First-principles data

tetragonal ZnSrSbF (#129); PET-OMAD-S (machine-learned potential); second-order elastic constant C44 18.92 GPa; isotropic Poisson ratio (VRH) 0.328
cubic RhMoNbTi (#216); PBEsol; second-order elastic constant C44 77.93 GPa; Drude plasma energy ħω_p averaged over directions 4.120 eV; mean ρ0 × λ over crystal directions 13.64 10⁻¹⁶ Ω m²; isotropic Poisson ratio (VRH) 0.311; polycrystalline longitudinal sound velocity 6.180 km/s; shear sound speed (polycrystalline) 3.235 km/s
rhombohedral copper indium sulfide (CuInS2) (#166); PET-OMAD-S (machine-learned potential); second-order elastic constant C44 2.27 GPa; isotropic Poisson ratio (VRH) 0.417
GeSi7 (R3m); PET-OMAD-S (machine-learned potential); second-order elastic constant C44 43.77 GPa; isotropic Poisson ratio (VRH) 0.258; calculated Vickers hardness (empirical relation) 7.417 GPa; polycrystalline longitudinal sound velocity 7.401 km/s; shear sound speed (polycrystalline) 4.226 km/s; θD^el 512.4 K
cubic Mo2WNb (#225); PBEsol; second-order elastic constant C44 99.68 GPa; Drude plasma energy ħω_p averaged over directions 7.730 eV; mean ρ0 × λ over crystal directions 7.045 10⁻¹⁶ Ω m²; isotropic Poisson ratio (VRH) 0.305; polycrystalline longitudinal sound velocity 5.911 km/s; shear sound speed (polycrystalline) 3.132 km/s
chalcopyrite silver aluminum selenide (#122); PET-OMAD-S (machine-learned potential); second-order elastic constant C44 13.26 GPa; isotropic Poisson ratio (VRH) 0.392; polycrystalline longitudinal sound velocity 3.922 km/s; shear sound speed (polycrystalline) 1.656 km/s; θD^el 193.1 K
δ′-Al3Li (#221); PBE; second-order elastic constant C44 39.38 GPa; isotropic Poisson ratio (VRH) 0.235; polycrystalline longitudinal sound velocity 7.300 km/s; shear sound speed (polycrystalline) 4.295 km/s; θD^el 558.9 K
tetragonal Cu2AgNi (#139); PET-OMat-S (machine-learned potential); second-order elastic constant C44 67.41 GPa; isotropic Poisson ratio (VRH) 0.364; polycrystalline longitudinal sound velocity 4.562 km/s; shear sound speed (polycrystalline) 2.109 km/s; θD^el 301.1 K
rock salt niobium carbide; PBEsol; second-order elastic constant C44 179.6 GPa; isotropic Poisson ratio (VRH) 0.221; polycrystalline longitudinal sound velocity 8.821 km/s; shear sound speed (polycrystalline) 5.280 km/s; θD^el 782.1 K; vs experimental value: C44 = 150 GPa (rock salt, single crystal), Poisson's ratio = 0.21 (fcc), Debye temperature = 790 K (calorimetric, T³ term of the low-temperature heat capacity)
hexagonal ordered Nb0.75Ta0.25N (#187); PET-OMat-S (machine-learned potential); second-order elastic constant C44 180.4 GPa; isotropic Poisson ratio (VRH) 0.273; polycrystalline longitudinal sound velocity 7.595 km/s; shear sound speed (polycrystalline) 4.243 km/s; θD^el 634.5 K
rhombohedral aluminum carbide (#166), pressure: 10 GPa; PET-OMAD-S (machine-learned potential); second-order elastic constant C44 108.1 GPa; isotropic Poisson ratio (VRH) 0.263; polycrystalline longitudinal sound velocity 10.52 km/s; shear sound speed (polycrystalline) 5.964 km/s; θD^el 891.5 K
trigonal Bi2Mg2Ca (#164); PET-OMAD-S (machine-learned potential); second-order elastic constant C44 25.98 GPa; isotropic Poisson ratio (VRH) 0.225; polycrystalline longitudinal sound velocity 3.431 km/s; shear sound speed (polycrystalline) 2.044 km/s; θD^el 218.1 K